* KCl: DFT-LDA Poisson's ratio from the Hill-averaged bulk and shear moduli 0.292, longitudinal sound speed in the polycrystalline material 4.268 km/s, transverse elastic wave velocity in the polycrystal 2.315 km/s, elastic Debye temperature θD 253.3 K; vs observed: Poisson's ratio 0.29 (rocksalt), longitudinal speed of sound 4.11 km/s (sylvite, polycrystal, pore-free evaporite rock, mean value), transverse speed of sound 2.19 km/s (300 K, isotropic average from single-crystal constants), Debye temperature 230 K (approximate)
* rock-salt PbTe (Fm-3m): DFT-LDA Poisson's ratio from the Hill-averaged bulk and shear moduli 0.249, longitudinal sound speed in the polycrystalline material 3.211 km/s, transverse elastic wave velocity in the polycrystal 1.855 km/s, elastic Debye temperature θD 192.0 K; vs observed: Poisson's ratio 0.26, longitudinal speed of sound 2.91 km/s (rock-salt, ultrasonic), transverse speed of sound 1610 m/s (rock-salt, ultrasonic), Debye temperature 125 K (cubic, single crystal)
* rock salt RbBr: DFT (PBE) Poisson's ratio from the Hill-averaged bulk and shear moduli 0.274, longitudinal sound speed in the polycrystalline material 2.531 km/s, transverse elastic wave velocity in the polycrystal 1.413 km/s, elastic Debye temperature θD 133.4 K; vs observed: Poisson's ratio 0.298 (isotropic average of measured elastic constants), longitudinal speed of sound 2.58 km/s (298 K), transverse speed of sound 1.4 km/s (at 298 K), Debye temperature 136 K (from elastic constants at 4.2 K)
* cubic Rb2S: DFT (PBEsol) Poisson's ratio from the Hill-averaged bulk and shear moduli 0.308, longitudinal sound speed in the polycrystalline material 3.105 km/s, transverse elastic wave velocity in the polycrystal 1.635 km/s, elastic Debye temperature θD 163.0 K
* NaCl-type BaS, -1.5% (111) biaxial strain: DFT (PBEsol) Poisson's ratio from the Hill-averaged bulk and shear moduli 0.274, longitudinal sound speed in the polycrystalline material 4.367 km/s, transverse elastic wave velocity in the polycrystal 2.438 km/s, elastic Debye temperature θD 256.1 K
* cubic CaBr2 (Fm-3m): DFT (PBEsol) Poisson's ratio from the Hill-averaged bulk and shear moduli 0.365
* rock-salt NaF (Fm-3m), at 4.5 GPa: DFT (PBEsol) Poisson's ratio from the Hill-averaged bulk and shear moduli 0.270, longitudinal sound speed in the polycrystalline material 6.308 km/s, transverse elastic wave velocity in the polycrystal 3.539 km/s, elastic Debye temperature θD 519.7 K; vs observed: NaF (Fm-3m) at ambient pressure: Poisson's ratio 0.234 (298.15 K); NaF (NaCl structure, Fm-3m) at ambient pressure: Debye temperature 474.5 K (from elastic constants); NaF (cubic, Fm-3m) at ambient pressure: longitudinal speed of sound 5.66 km/s (single crystal, 298 K), transverse speed of sound 3.33 km/s (single crystal, 298 K)
* W: DFT (PBEsol) Poisson's ratio from the Hill-averaged bulk and shear moduli 0.295, longitudinal sound speed in the polycrystalline material 5.230 km/s, transverse elastic wave velocity in the polycrystal 2.819 km/s, elastic Debye temperature θD 374.3 K, density of electronic states g(E) within roughly 0.4 eV on either side of the Fermi level 0.487 states/eV per atom; vs observed: Poisson's ratio 0.28 (bulk), longitudinal speed of sound 5.17 km/s, transverse speed of sound 2.89 km/s (polycrystal, 295 K), Debye temperature 400 K (low-temperature value)